DFT results

When hexagonal perovskite Ba₅Nb₄O₁₅ is calculated with DFT-LDA, the computed widest band gap in the vicinity of the Fermi level is 2.740 eV and the computed gap between the highest occupied and lowest unoccupied levels is 2.740 eV. As measured, it has a band gap of 3.59 eV (powder, UV-vis diffuse reflectance).